Calculated properties

[r2SCAN] Nb2PdO6 in Immm, orthorhombic: magnetization M = 0.0 μ_B/atom
[an independent-particle absorption spectrum (r2SCAN, shifted to HSE06's gap)] SnSbSF3 in P1, triclinic: birefringence at 589 nm = 0.222, refractive index n (λ = 589 nm) = 2.17, theoretical energy of the absorption threshold above the fundamental gap = 0.11 eV
[r2SCAN+rVV10] LaSr2Cl7 in P2_1/m, monoclinic: ρ = 2.97 g/cm3, energy relative to competing phases = 83 meV atom⁻¹, cohesive energy = 4.55 eV atom⁻¹
[r2SCAN+rVV10] bismuth tellurochloride in P2_1/m, monoclinic: ρ = 6.10 g/cm3, energy relative to competing phases = 36 meV atom⁻¹, cohesive energy = 2.80 eV atom⁻¹
[r2SCAN] titanium hydride in P6_3/mmc, hexagonal, non-spin-polarized: ρ = 3.86 g/cm3, cohesive energy = 3.57 eV atom⁻¹, DOS at EF = 0.238 per eV per atom [experiment: TiH2 (phase not stated): density = 3.9 g/cm³ (285 K), cohesive energy = 3.59 eV per atom]
[r2SCAN+rVV10] lutetium trihydride in P6_3/mmc, hexagonal: cell volume per atom = 8 Å³/atom
[r2SCAN] CrGaCoO4 in Imma, orthorhombic: ρ = 5.62 g/cm3, energy relative to competing phases = 5 meV atom⁻¹, cohesive energy = 5.18 eV atom⁻¹
[a learned potential, harmonic, on a structure that the potential relaxed and DFT didn't] In4Hg4PtSr2 in P4/mmm, tetragonal: frequency of the softest zone-centre optic mode with a machine-learning interatomic potential (negative when imaginary) = -30 cm-1, MLIP highest zone-center phonon frequency without the non-analytical correction = 162 cm-1, minimum phonon frequency over cell-doubling q-points with a machine-learned interatomic potential (negative values denote imaginary frequencies) = -35 cm-1, largest imaginary phonon frequency from a machine-learning potential (given as negative, 0 if none) = -35 cm-1, maximum phonon frequency (machine-learning potential) = 172 cm-1
[HSE (33% exact exchange) defect energies in mass action] crystal of AlSb with zinc doping of 10^18.8 per cm³, thermally annealed at 400 °C following 800 °C growth at anion share 0.9 under hydrogen at 10^−1 bar: decimal logarithm of the hole number density per cubic centimetre = 18.79, chemical-potential supersaturation = -0.620 eV
[r2SCAN+U+rVV10] TiMnNaBr6 in P312, trigonal: ρ = 4.00 g/cm3
[r2SCAN] AlLuF6 in P2_1/c, monoclinic: high-frequency dielectric constant = 1.97, min. optical phonon freq. (Γ point) = 52 cm-1, maximum phonon frequency ω_max at Γ (with NAC) = 713 cm-1
[r2SCAN] bismuth(III) oxide in P-3m1, trigonal: cell volume per atom = 24 Å³/atom [experiment: Bi2O3 (P-421c): volume = 16.91 Å³/atom (diffraction)]
[LDA] alpha-beryllium oxide: mh* (harmonic average over directions) = 1.052 mₑ
[vdW-DF-cx] 2H-WSSe: cell volume per atom = 19 Å³/atom
[r2SCAN+rVV10] YRh3Si2 in Imma: fraction of incident solar radiation absorbed by a flat surface = 46 %, plasmonic quality factor −ε1/ε2 at 633 nm = 0.00, reflectance at 633 nm = 53 %, daylight transmittance at a film thickness of 10 nm = 23 %, 633 nm reflectivity contrast between light polarizations = 14 points
[PBEsol] WSrS4 in I4_1/a, tetragonal: cell volume per atom = 25 Å³/atom